Simulation summary

## Zr$_3$TaSi$_2$(101) (space group Fmm2)
r2SCAN meta-GGA results
surface energy per unit area: 2.29 J m-2

## epsilon-gallium selenide
r2SCAN+rVV10 results
electron DOS effective mass: 0.32 m_e
300 K effective density of conduction-band states N$_C$: 4.6e+18 cm⁻³
energy difference between the first and second conduction bands: 0.04 eV
valence-band hole effective mass: 0.37 m_e
hole DOS effective mass: 0.72 m_e
effective DOS N$_v$ (T = 300 K): 1.5e+19 cm⁻³
observed: hole mass 1.1 m_e (epsilon (AB stacking), in the basal plane, 85 K, ARPES)

## β-AgI (space group P63mc)
PBE+D3 results
volume per atom: 34.4 A^3/atom
observed: volume 34.03 Å³/atom (diffraction)

## In$_{0.25}$Ga$_{0.75}$As$_{0.25}$P$_{0.75}$/Al$_{0.5}$Ga$_{0.5}$As$_{0.5625}$P$_{0.4375}$ interface (substrate: GaAs(001))
HSE06 with spin–orbit coupling results
conduction band offset E$_c$(Al$_{0.5}$Ga$_{0.5}$As$_{0.5625}$P$_{0.4375}$) − E$_c$(In$_{0.25}$Ga$_{0.75}$As$_{0.25}$P$_{0.75}$): -0.028 eV
valence band offset E$_v$(In$_{0.25}$Ga$_{0.75}$As$_{0.25}$P$_{0.75}$) − E$_v$(Al$_{0.5}$Ga$_{0.5}$As$_{0.5625}$P$_{0.4375}$): 0.136 eV
computed band gap E$_g$ of In$_{0.25}$Ga$_{0.75}$As$_{0.25}$P$_{0.75}$: 1.757 eV
computed band gap E$_g$ of Al$_{0.5}$Ga$_{0.5}$As$_{0.5625}$P$_{0.4375}$: 1.864 eV

## CuNiAl$_4$Ru$_4$ (space group P4/m)
MS-PBEl results
density of states within about 0.4 eV of the Fermi energy: 0.678 states/eV per atom
CuAl$_2$Ru$_2$–NiAl$_2$Ru$_2$ mixing energy (P4/m endmembers as reference): 4.010 meV/atom

## WCrP (space group Pnma)
r2SCAN meta-GGA results
worst-axis ρ$_{0λ}$: 57.6 ×10⁻¹⁶ Ω m²

## K$_3$NpO$_4$(OH)$_2$ (space group Pccn)
r2SCAN meta-GGA results
energy separation between the two highest valence bands: 0.00 eV

## LiSnN (space group C2/m)
r2SCAN+rVV10 results
Drude plasma energy ħΩ_p: 0.67 eV
root mean square (RMS) electron velocity on the Fermi surface: 2.63 ×10⁵ m/s
electrical resistivity times electron MFP: 356 ×10⁻¹⁶ Ω m²
minimum plasma energy ħω_p: 0.48 eV
largest intraband plasma frequency: 0.94 eV
electrical resistivity times electron mean free path (ρ·λ) for transport along the best axis: 186 ×10⁻¹⁶ Ω m²

## C$_8$H$_4$N$_{16}$O$_2$ (space group P2$_1$/c)
r2SCAN+rVV10 results
hole effective mass at 3° from the c axis: 3.5 m_e
b-axis hole mass m$_h$,b: 18 m_e
effective mass of holes at 3° to the bc-plane normal: 44 m_e

## CaIrB (space group Cmce)
r2SCAN meta-GGA results
number of electrons in occupied 5d states per Ir atom: 8.1
centre of gravity of the occupied Ir 5d states with respect to the Fermi energy: -3.01 eV
number of electrons in occupied 2p states per B atom: 2.7
centre of gravity of the occupied B 2p states with respect to the Fermi energy: -3.44 eV

## CaMg3GeN4 (space group I41/a)
r2SCAN meta-GGA results
elastic modulus c$_{16}$: -3.6 GPa

## BaMgSe$_2$ (space group Cmcm), on the lattice of BaMgS2
HSE03 results
computed electronic band gap: 2.36 eV